Simulation summary

At the r²SCAN level, Na3NbO4 (space group I-43m) shows a K_0 of 72 GPa.
According to r²SCAN, Zr7Co2Pt2 (space group Imm2) has a K_0 of 129 GPa.
At the HSE06 level, InBiO4 (space group Cmcm) (remark: doubtful: the cell is unstable against strain in DFT) shows a K_0 of 59 GPa.
According to r²SCAN, NdMgGa (space group P-62m) has a K_0 of 59 GPa.
According to r²SCAN, Sr2MgF6 (space group P21/c) has a K_0 of 44 GPa.
When Mn2GeO4 (olivine, Pnma) is measured, the bulk modulus is 123 GPa (powder, 300 K, high-pressure synchrotron x-ray diffraction). At the r2SCAN+U level, Mn2GeO4 (space group Imma) shows a K_0 of 158 GPa.
According to r²SCAN, MnFe2Sn3 (space group Cmmm) has a K_0 of 67 GPa.
At the r²SCAN level, Sc5As3Se2 (space group P-3m1) shows a K_0 of 89 GPa.
According to r²SCAN, Ta6PtIn (space group Pm-3) has a K_0 of 209 GPa.
At the r²SCAN level, Ba3SnS5 (space group Pnma) shows a K_0 of 38 GPa.
According to r2SCAN+U, SrCaCo(PO4)2 (space group P-1) has a K_0 of 84 GPa.
According to r²SCAN, Ca4InSb (space group P4/mmm) has a K_0 of 31 GPa.
At the r²SCAN level, RhPtGa4 (space group P4/mmm) shows a K_0 of 134 GPa.
According to r²SCAN, Tb3CuGeSe7 (space group P6_3) has a K_0 of 57 GPa.
At the r2SCAN+rVV10 level, HgCd7S16 (space group R-3) shows a K_0 of 70 GPa.
According to PBEsol, ScPo (space group P6_3/mmc) has a K_0 of 60 GPa.
According to r²SCAN, Sc2Mg2Ti (space group I4/mmm) has a K_0 of 53 GPa.
According to r²SCAN, Cu2NiO3 (space group I4/mmm) has a K_0 of 141 GPa.
According to r²SCAN, La3MgFe8 (space group R3m) has a K_0 of 82 GPa.
At the r²SCAN level, ScHfN2 (space group R-3m) shows a K_0 of 244 GPa.
According to r²SCAN, CaMgCu10 (space group Pmmm) has a K_0 of 111 GPa.
At the r²SCAN level, RhCu5 (space group C2/m) shows a K_0 of 179 GPa.
At the r²SCAN level, Y2CoGa (space group Amm2) shows a K_0 of 63 GPa.
According to r²SCAN, Ba3SrSi2O8 (space group P-3m1) has a K_0 of 82 GPa.